DFT results

PBEsol predicts that wurtzite zinc oxide (No. 186) has a wavenumber of the lowest-lying optical phonon at the Brillouin zone centre (negative if imaginary) of 94.81 cm-1, an average lattice thermal conductivity at 300 K of 48.02 W/(m·K), a lattice thermal conductivity perpendicular to the c axis at 300 K of 45.59 W/(m·K), a lattice thermal conductivity κL along c at 300 K of 52.90 W/(m·K) and a κl,avg (300 K, no isotope scattering) of 53.33 W/(m·K). When it is measured, the thermal conductivity is 60 W/(m K) (ceramic, 298 K, 0.5% porosity), the thermal conductivity is 42 W/(m K) (in the basal plane, 295 K, time-domain thermoreflectance) and the thermal conductivity is 54 W/(m K) (single crystal, along c, 300 K).
r2SCAN gives MoRh (No. 166) (+1% (0001) biaxial strain) a calculated band gap of 0.00 eV. Experimentally, unstrained MoRh (phase not stated) has a band gap of 0 eV (a metal, no gap).
PBEsol predicts that PtAl4 (No. 139) has a bulk modulus K of 110 GPa.
r2SCAN gives Cs2Pb4O7 (P-3) a D_calc of 7.28 g/cm³, an energy above the convex hull of competing phases of 106 meV/atom and a cohesive energy of 3.62 eV/atom.
r2SCAN linear response, Monte Carlo predicts that Sr3Fe2O5Br2 (I4/mmm) has an antiferromagnetic ordering temperature T_N from linear-response exchange parameters of 540 K. Measurements on it find a Néel temperature of 540 K (roughly, from the magnetic susceptibility, on a polycrystal).
PBEsol predicts that CrB-type HfAl has a formation energy per atom of -0.40 eV/atom. When it is measured, the formation enthalpy is -79.79 kJ/mol (direct synthesis calorimetry).
PBE predicts that substitutional Ge on the Si site in orthorhombic platinum silicide (No. 62) (dopant: Ge, 6.25%) has a DOS within ~0.4 eV of EF of 0.263 states/eV per atom.
r2SCAN predicts that Sc4NiPt6Ga6 (Im-3m) has a D_calc of 11.09 g/cm³, an energy above the convex hull of competing phases of 37 meV/atom, a cohesive energy of 5.23 eV/atom and a density of states at the Fermi level of 0.28 per eV per atom.
r2SCAN+rVV10 gives Ba2BiRhN2 (P4/mmm) a formation energy per atom of -0.59 eV/atom.
a learned potential, harmonic, on a structure that the potential relaxed and DFT didn't gives Zr2WGe2 (No. 127) (element: Ge) a minimum optical mode frequency at Γ from a machine-learning force field (MLFF, imaginary modes negative) of 88 cm-1, a highest zone-centre mode wavenumber from an ML force field neglecting LO/TO splitting of 301 cm-1, a lowest cell-doubling zone-boundary phonon frequency (MLIP, imaginary modes shown as negative) of 69 cm-1, a wavenumber of the largest imaginary mode from a machine-learned force field (written as negative, 0 if absent) of 0 cm-1, a highest phonon frequency from a machine-learned interatomic potential of 309 cm-1 and a ⟨ωph⟩ (ML potential) of 184 cm-1.
r2SCAN+D3(BJ) predicts that B2 cesium iodide has a calculated band gap of 4.60 eV. Experimentally, it has a band gap of 6.14 eV (9 K, three-photon spectroscopy).
PBEsol predicts that a (111)-oriented Zr3Cd surface (No. 221) (film 10.1 angstroms in thickness) has a work function of 4.11 eV.
PBEsol predicts that D022 vanadium trialuminide (-2.4% [110] uniaxial strain) (remark: without LO-TO splitting) has a highest optical phonon frequency at Γ of 435 cm-1.
r2SCAN predicts that Li2Sb (No. 189) has a lowest plasma energy ħω_p over all polarisations of 0.75 eV, a flat-surface solar absorptance of 55 %, a quasi-static Q_LSPR (−ε1/ε2) at 555 nm of 0.00, a reflectivity R(λ = 555 nm) of 48 % and a reflectivity difference ΔR between polarisations at λ = 555 nm of 63 points.
PBEsol predicts that B2 cobalt aluminide (pressure: 15 GPa) has a DOS within ~0.2 eV of EF of 0.361 states/eV per atom, an average Fermi velocity of 3.520 10⁵ m/s, a ħω_p (directional average) of 4.204 eV and a ρ × λ (directional average) of 16.49 10⁻¹⁶ Ω m².
r2SCAN predicts that Ba2SrSi3O9 (C2/c) has an average volume per atom of 16.4 Å^3/atom.
r2SCAN gives Sn2Si2SSe7 (No. 1) an average volume per atom of 29.1 Å^3/atom.
r2SCAN+U gives MnP2O5F2 (No. 5) a formation energy per atom of -2.51 eV/atom.
r2SCAN+rVV10 predicts that ZnBrCl (No. 25) has an E_exf of 12.2 meV/Å².
r2SCAN predicts that GdIr2Be2 (No. 139) has a formation energy per atom of -0.59 eV/atom.
r2SCAN gives MgHgIn (No. 51) a hyperbolic bandwidth of 0.00 eV, a CIELAB chroma C*ab of 2, a lightness index L* of 94, an a* of 1, a b* color value (+ yellow, − blue) of 2 and a lowest plasma energy ħω_p over all polarisations of 6.29 eV.
r2SCAN+rVV10 gives Cs2SnCl4 (No. 139) a calculated Kane energy at the minimum direct band gap of 3.66 eV.
PBE predicts that Hf2Li (No. 139) has an average volume per atom of 21.1 Å^3/atom.
PBE gives LiRhAl2 (Fm-3m) a D_calc of 4.95 g/cm³, an energy above the convex hull of competing phases of -61 meV/atom, a cohesive energy of 4.25 eV/atom and a density of states at the Fermi level of 0.37 per eV per atom.
SevenNet-0 (machine-learned potential) gives alpha-tungsten carbide (+2% (0001) biaxial strain) a wavenumber of the lowest-lying optical phonon at the Brillouin zone centre (negative if imaginary) of 386.3 cm-1.
HSE06@PBE predicts that potassium tetrabromoplatinate(II) (No. 123) has a calculated min. direct gap of 2.780 eV.
PBEsol predicts that lead titanate (No. 99) has a calculated band gap of 1.72 eV.
r2SCAN gives K2Al2Sb2O7 (No. 164) an average volume per atom of 17.1 Å^3/atom. As measured, it has a volume of 17.00 Å³/atom (293 K, diffraction).
PET-MAD-S 1.6 (machine-learned potential) gives delafossite ScCuO2 (No. 166) (+1% (10-10) biaxial strain) an average lattice thermal conductivity at 300 K of 23.75 W/(m·K), a lattice thermal conductivity perpendicular to the c axis at 300 K of 18.08 W/(m·K), a lattice thermal conductivity κL along c at 300 K of 35.10 W/(m·K) and a κl,avg (300 K, no isotope scattering) of 24.23 W/(m·K).
r2SCAN gives Tl2TiO3 (Cmcm) an average volume per atom of 20.1 Å^3/atom.
HSE06 predicts that K2Te7 (No. 148) has a bulk modulus K at the HSE06 level of 16 GPa, a shear modulus (HSE06) of 3 GPa and a modulus of elasticity (HSE06) of 10 GPa.
r2SCAN+rVV10 gives SrOsSi (No. 129) a D_calc of 7.32 g/cm³, a cohesive energy of 5.56 eV/atom and a density of states at the Fermi level of 0.346 per eV per atom.